Computed values

At the PBEsol+DMFT level, ordered FeCo2Al0.5Ga0.5C (I4/mmm) shows an electronic specific heat coefficient Cel/T of 24.455 mJ/(mol K²).
According to PBEsol+DMFT, RuO2 (P42/mnm) (remark: doubtful: the result may have an error that comes from the set-up or the analysis) has an electronic specific heat coefficient Cel/T of 13.323 mJ/(mol K²). As measured, RuO2 (P42/mnm) has a Sommerfeld coefficient of 5.13 mJ/(mol K²) (from 1.1 to 10 K, from the heat capacity, on a single crystal).
According to PBEsol+DMFT, intermetallic Cr6Rh5Pt (Immm) has an electronic specific heat coefficient Cel/T of 46.01 mJ/(mol K²).
According to PBEsol+DMFT, intermetallic CdRh2In (Fm-3m) has an electronic specific heat coefficient Cel/T of 4.296 mJ/(mol K²).
According to PBEsol+DMFT, intermetallic Co3Ni (I4/mmm) (at 2 GPa) has an electronic specific heat coefficient Cel/T of 58.52 mJ/(mol K²).
At the PBEsol+DMFT level, NbSnTeS2Se (Cm) shows an electronic specific heat coefficient Cel/T of 7.878 mJ/(mol K²).
According to PBEsol+DMFT, ordered Zr1.5Ti1.5Ir (R32) has an electronic specific heat coefficient Cel/T of 13.016 mJ/(mol K²).
At the PBEsol+DMFT level, intermetallic W2IrNi (Pmm2) shows an electronic specific heat coefficient Cel/T of 6.532 mJ/(mol K²).
At the PBEsol+DMFT level, intermetallic TiAu2Zn (Fm-3m) shows an electronic specific heat coefficient Cel/T of 5.832 mJ/(mol K²).
According to PBEsol+DMFT, a (010)-oriented surface of nickel indium antimonide Ni4InSb (Cmcm) (8.7 Å film) (remark: doubtful: the result may have an error that comes from the set-up or the analysis) has an electronic specific heat coefficient Cel/T of 12.024 mJ/(mol K²).
At the PBEsol+DMFT level, CMo2 (P-3m1) shows an electronic specific heat coefficient Cel/T of 3.681 mJ/(mol K²). Measurements on MoC0.5 (α-CMo2, orthorhombic, Pbcn) find a Sommerfeld coefficient of 3.41 mJ/(mol K²) (carbon ordered, low-temperature heat capacity).
According to PBEsol+DMFT, intermetallic In2CoNiBi2 (R3m) (on the lattice of In2CoNiSb2) has an electronic specific heat coefficient Cel/T of 7.542 mJ/(mol K²).
According to PBEsol+DMFT, intermetallic Sc4RhCo2Hg (R-3m) (+2.4% biaxial strain in the (0001) plane, other dimensions held) has an electronic specific heat coefficient Cel/T of 18.368 mJ/(mol K²).
According to PBEsol+DMFT, intermetallic NiCo2 (Fd-3m) (on the lattice of RhCo2) has an electronic specific heat coefficient Cel/T of 109.29 mJ/(mol K²).
According to PBEsol+DMFT, ScRuCuSn (F-43m) has an electronic specific heat coefficient Cel/T of 7.660 mJ/(mol K²).
At the PBEsol+DMFT level, Mg2TiHg (P4/mmm) shows an electronic specific heat coefficient Cel/T of 19.664 mJ/(mol K²).